Calculated properties

| Crystal | Space group | experimental value | Functional | Lowest zone-centre optic mode frequency (negative when imaginary) [cm-1] | Directionally averaged linear coefficient of thermal expansion (CTE) at 300 K [10⁻⁶/K] | Mean Gruneisen parameter ⟨γ⟩ (300 K) | C_p at 300 K [J/(mol K)] | Entropy at 298.15 K [J/(mol K)] |
|---|---|---|---|---|---|---|---|---|
| AlAsPTl | R3m | - | PBEsol | 47.94 | 5.038 | 0.630 | 90.56 | 131.68 |
| ordered Ge₀.₂₅Si₀.₇₅ | P2/m | - | PET-OMAD-S (machine-learned potential) | 74.70 | 3.237 | 0.476 | 20.92 | 22.80 |
| NbW | Cmmm | - | PET-OMAD-S (machine-learned potential) | 144.9 | 5.972 | 1.629 | 47.76 | 66.94 |
| α-plumbous fluoride (PbF2) | Pnma | heat capacity 72.3 J/(mol K) (orthorhombic), standard entropy 110.5 J/(mol K) (orthorhombic); PbF2 (Fm-3m): linear thermal expansion coefficient 25.4 10⁻⁶/K (295 K, X-ray diffraction); PbF2 (fluorite, Fm-3m): Grüneisen parameter 0.8 (low-temperature limit) | PET-OMAD-S (machine-learned potential) | 22.74 | 24.86 | 1.404 | 72.93 | 112.68 |
| cotunnite-type barium dihydride (BaH2) | - | heat capacity 46 J/(mol K) (298 K), standard entropy 63 J/(mol K) (298 K) | PET-OMAD-S (machine-learned potential) | 57.64 | 17.89 | 1.047 | 47.07 | 58.74 |
| AlBGa₃P₅ | Imm2 | - | PBEsol | 78.44 | 3.660 | 0.558 | 207.7 | 232.9 |
| HgCd2S3 | I-4m2 | - | PET-OMAD-S (machine-learned potential) | 33.19 | 3.239 | 0.374 | 139.92 | 234.48 |
| As₄BeMgSn₂ | I4̄ | - | r2SCAN | 74.06 | 5.382 | 0.645 | 181.44 | 252.80 |